Computed values

r2SCAN with HSE06 band edges gives Al on Ge's site in GeS2 in I-42d (in the growth that favours it most) a formation energy at the VBM for charge state +3 of 1.04 eV.
r2SCAN predicts that NiGaV3Se8 in R3m, #160 has an E_above_hull of 5 meV/atom, an atomisation energy per atom of 4.00 eV per atom and a ρ_calc of 5.61 g/cm3.
r2SCAN gives Ca4AuSn3 in Pmm2 a CIELAB lightness L* of 72, a colour parameter a* of -3, a yellowness (b*) of 6 and a C*ab of 7.
r2SCAN+rVV10 gives C4H10N4Si in P21 a G of 3.2 GPa, a Young's modulus of 8.6 GPa, a lateral contraction ratio ν of 0.34, a ρ_calc of 1.26 g/cm3, a bulk modulus of 9.1 GPa and an AU of 6.7.
r2SCAN predicts that VFe2S4 in Pm (remark: doubtful: the cell and its end members may not have kept one structure) has a V3S4–Fe3S4 mixing energy (P63/m endmembers as reference) of 68.33 meV/atom.
WC gives Ca3MgAsSe2Cl in Immm (remark: doubtful: it includes the strain energy of another functional's geometry) a formation energy of -1.7 eV per atom.
r2SCAN+rVV10 predicts that Tl5SbS4Cl2 in Amm2, #38 has a formation energy of -0.6 eV per atom.
r2SCAN+rVV10 with HSE06 band edges gives antisite Nb on the vanadium sublattice in Cu6NbVTe8 in P-42m, #111 (in the growth that favours it most) a defect formation energy with EF halfway between the VBM and CBM of 0.01 eV.
r2SCAN gives Sm2SnS5 in Pbam an elastic stiffness constant C11 of 126 GPa, an elastic stiffness constant C12 of 42.0 GPa, an elastic stiffness constant C13 of 50.5 GPa, an elastic stiffness constant C22 of 138 GPa, an elastic stiffness constant C23 of 66.8 GPa and an elastic stiffness constant C33 of 161 GPa.
r2SCAN gives Pd6GaGe in I-42m, #121 a calculated band-gap energy of 0.0 eV.
r2SCAN predicts that ordered TiGe0.25Si1.75 in P-1, #2 (at 300 K) has a median heat-carrier MFP of 47 nm, a κ-weighted median phonon speed of 4.2 km s⁻¹ and a τ_median of heat-conducting phonons of 11 ps.
revTPSS gives HfRu8Si7 in Pm-3m a formation energy of -0.8 eV per atom.
r2SCAN gives V4AlC2P in P-6m2, #187 an EFG tensor eigenvalue Vzz for P of -4.04 ×10²¹ V/m² and a η of the EFG at P of 0.00.
r2SCAN predicts that SnGe5Se3TeS2 in Cm (remark: doubtful: the gap is so narrow that the bands may be crossed or inverted) has a calculated band-gap energy of 0.1 eV.
r2SCAN+rVV10 gives cubic TiC(100)/hexagonal NbB2(10-11) a work of separation W_sep of 2.57 J/m2, a shortest nearest-neighbour distance across the interface of 1.64 Å and a work function difference (TiC minus NbB2) of 0.117 eV.
PBEsol + SOC predicts that Hf6NiSb2 in P-62m, #189 has a plasma frequency along the a axis of 1.3 eV and a plasma energy along the c axis of 5.2 eV.
r2SCAN+DMFT at 600 K with no U on the anions predicts that NiV2Te2O10 in P-1 (double counting: following, bands: r2scan, kelvin: 600) has a magnetic-ion character at the poorer band edge in DMFT, set to 0 if gapless or if a wide band determines the gap of 4 %.
r2SCAN+rVV10 predicts that TiO2(100) (P42/mnm)/C-type Gd2O3(110) has a work of separation W_sep of 1.16 J/m2, a shortest nearest-neighbour distance across the interface of 1.75 Å and an interface dipole potential step ΔV of 2.41 eV.
r2SCAN+U+rVV10 predicts that Cs2VI2Br4 in I4/mmm, #139 has a DOS effective mass md* of the conduction band of 1.2 mₑ, a conduction band effective density of states Nc at 300 K of 3.2e+19 cm^-3, a CB1–CB2 separation within the CBM spin channel of 0.26 eV, a ΔE from CBM to opposite-spin CBM of 1.01 eV, a mh of 1.2 mₑ and a density-of-states mass md* for holes of 2.1 mₑ.
HSE06 gives Ti on Al's site next to Zn on Al's site in α-Al2O3 in R-3c an E(+1/+2) - E_VBM of 0.15 eV, an E_CBM - E(+1/+2) of 7.95 eV, an E(0/+1) - E_VBM of 0.51 eV, an E_CBM - E(0/+1) of 7.60 eV, an E(-1/0) - E_VBM of 4.62 eV and an E_CBM - E(-1/0) of 3.49 eV.
r2SCAN+U gives Fe2ScF9 in P-3m1, #164 an E_above_hull of 12 meV/atom and a ρ_calc of 3.02 g/cm3.
r2SCAN+rVV10 shifted to the HSE06 gap gives In3AsSe3 in Cm, #8 a calculated absorption onset relative to the band gap of 0.24 eV, an energy at which direct absorption first reaches 10 per micrometre of 2.66 eV, an absorption coefficient at 589 nm from direct transitions of 5.5 per μm and a theoretical maximum power conversion efficiency of a 0.5 μm thick solar cell from direct absorption of 23.2 %.
r2SCAN+rVV10 gives CuFeSe2 in P-4m2 (on the lattice of MnFeSe2) a magnetization M of 1.0 μB/atom.
r2SCAN gives La5Ti4O15 in P-3c1, #165 a mean atomic volume of 12 Å3/atom. Experimentally, La5Ti4O15 (P-3c1) has a volume of 12.33 Å³/atom (293 K, diffraction).